Crystal, Symmetry, Case, Method, Result, experimental value
orthorhombic Pd6Si, No. 63, -, r²SCAN, H adsorption energy (r2SCAN) -0.59 eV, -
triclinic silica(001) surface, No. 2, "top layer O, then Si, from the bulk band edges", r²SCAN, surface EA 4.05 eV, SiO2 (phase not stated): surface electron affinity = 0.9 eV
orthorhombic Ca2Au3In4Si2, No. 65, -, r²SCAN, bandwidth of hyperbolic dispersion 0.00 eV; interband ε2 averaged over 800–2500 nm 29, -
rhombohedral Ca3Y3ScS8, No. 166, -, HSE, calculated bandgap energy 0.00 eV, -
monoclinic NiP2, C2/c, "(20-1) surface, ending in P over Ni, from the bulk band edges", HSE, surface EA 4.53 eV, -
TiVSn4, I4/mcm, -, r²SCAN, T_Curie 990 K; magnetic transition temperature (MFA) 1190 K; Curie-Weiss temperature θCW 1190 K; magnon energy bandwidth 494 meV, -
hexagonal Au4CuSn3, No. 187, "Ni_Cu, 1/4 substitution", optPBE-vdW, average DOS within approximately ±0.4 eV of the Fermi level 0.463 states/eV per atom, -
alpha-cadmium sulfate, No. 31, -, rVV10, E_form -1.43 eV atom⁻¹, "formation enthalpy = -933.2 kJ/mol (powder, standard thermochemical table)"
monoclinic ordered Bi2Se0.5S2.5, No. 12, Br_i, "r²SCAN+rVV10, against HSE06's band edges", acceptor ionization energy 0.98 eV, -
Zr7TiNi8CAs7, Pm, -, GGA-PBEsol, ρ_calc 8.15 g cm⁻³; formation energy with respect to competing phases 76 meV per atom; total DOS at the Fermi energy 0.49 per eV per atom, -
orthorhombic BaTa6O16, No. 38, -, r²SCAN, E_form -3.16 eV atom⁻¹, -
triclinic C32H28F6N8O4Zn, No. 2, "S_F, Wyckoff 2i, at 0.5 1.0 0.66 in direct coordinates", r²SCAN+rVV10 with HSE06 band edges, "zero-phonon transition energy for electron capture by the q = 0 defect 3.06 eV; Franck-Condon shift dFC for capture of an electron by a center of charge 0 0.75 eV; average vibrational quantum for electron capture by a centre of charge 0 75 meV; free-to-bound emission peak (radiative electron capture, initial q = 0) 2.31 eV; free-to-bound emission linewidth at 300 K (electron capture in charge state 0) 0.59 eV", -
tetragonal Na2U2SiO8F2, No. 141, -, r²SCAN, ab-plane effective electron mass 25 m_e, -
monoclinic AgCu4(AsO4)3, No. 15, -, r²SCAN, ratio of bulk modulus to shear modulus 2.47; speed of longitudinal sound waves 5.11 km s⁻¹; transverse elastic wave velocity vt 2.62 km s⁻¹; Debye velocity 2.94 km s⁻¹; θD 380 K; minimum lattice contribution to the thermal conductivity 1.1 W/mK, -
orthorhombic Nd3Ti4O12, No. 62, -, r²SCAN+U, "hole effective mass along c 8.8 m_e; m*h,a 23 m_e", -
α-diniobium carbide, No. 62, "B_C, 1/8 substitution", GGA-PBEsol, substitutional energy 0.92 eV, -